With r2SCAN meta-GGA, we obtain for In₃Ti₂N₅ (I4/mmm, No. 139) a maximum on-site magnetic moment of 0.45 μB, a μ_0M_s of 0.00 T, an absolute value of the spin polarization at EF of 0.00 % and a ferromagnetic stabilization energy relative to the lowest competing magnetic order of -11 meV per magnetic atom.

Experiment gives Sr2Fe2O5 (Pnma) an ordered moment of 4.5 μB (for Fe, 77 K). Calculations on Sr₂Fe₂O₅ (Pbam, No. 55) with r2SCAN+rVV10 yield a maximum on-site magnetic moment of 3.54 μB, a μ_0M_s of 0.00 T and a ferromagnetic stabilization energy relative to the lowest competing magnetic order of -397 meV per magnetic atom.

Calculations on Ti₂TaO₆ (C2/m, No. 12) with r2SCAN+U yield a maximum on-site magnetic moment of 0.34 μB, a μ_0M_s of 0.00 T and a ferromagnetic stabilization energy relative to the lowest competing magnetic order of -2 meV per magnetic atom.

With r2SCAN+rVV10, we obtain for Sc2Te (C2/m) a maximum on-site magnetic moment of 0.44 μB, a μ_0M_s of 0.00 T, an absolute value of the spin polarization at EF of 0.00 % and a ferromagnetic stabilization energy relative to the lowest competing magnetic order of -21 meV per magnetic atom.

Calculations on CoAl₂₄B₇N₃₂ (P1, No. 1) with PBE0 (remark: the magnetic order is undecided) yield a maximum on-site magnetic moment of 2.77 μB and a μ_0M_s of 0.08 T.

Measurements on FeScO3 (R3c) find an ordered moment of 3.71 μB (for Fe, roughly, at 5 K). Calculations on FeScO₃ (P6₃/mmc, No. 194) with r2SCAN+U yield a maximum on-site magnetic moment of 3.81 μB, a μ_0M_s of 0.00 T and a ferromagnetic stabilization energy relative to the lowest competing magnetic order of -217 meV per magnetic atom.

Calculations on CsTlMnCl₆ (F4̄3m, No. 216) with HSE06 hybrid DFT yield a maximum on-site magnetic moment of 4.47 μB, a μ_0M_s of 0.00 T and a ferromagnetic stabilization energy relative to the lowest competing magnetic order of -30 meV per magnetic atom.

With r2SCAN meta-GGA, we obtain for GdIr₂Ga₂ (P4/nmm, No. 129) (remark: the magnetic order is undecided) a maximum on-site magnetic moment of 7.07 μB, a μ_0M_s of 0.92 T, an absolute value of the spin polarization at EF of 0.00 % and a ferromagnetic stabilization energy relative to the lowest competing magnetic order of 0.0 meV per magnetic atom.

Calculations on BiNbReO₆ (Pna2₁, No. 33) with HSE06 hybrid DFT yield a maximum on-site magnetic moment of 1.42 μB, a μ_0M_s of 0.00 T and a ferromagnetic stabilization energy relative to the lowest competing magnetic order of -28 meV per magnetic atom.

Calculations on VWO₅ (Pmn2₁, No. 31) with r2SCAN+U (remark: the magnetic order is undecided) yield a maximum on-site magnetic moment of 0.68 μB, a μ_0M_s of 0.13 T and a ferromagnetic stabilization energy relative to the lowest competing magnetic order of 1 meV per magnetic atom.

Calculations on InCmO3 (R3c) with r2SCAN meta-GGA yield a maximum on-site magnetic moment of 6.37 μB, a μ_0M_s of 0.00 T and a ferromagnetic stabilization energy relative to the lowest competing magnetic order of -5 meV per magnetic atom.

With r2SCAN meta-GGA, we obtain for PdPt₄ (R3̄m, No. 166) (remark: the magnetic order is undecided) a maximum on-site magnetic moment of 0.34 μB, a μ_0M_s of 0.22 T, an absolute value of the spin polarization at EF of 22 % and a ferromagnetic stabilization energy relative to the lowest competing magnetic order of 2 meV per magnetic atom.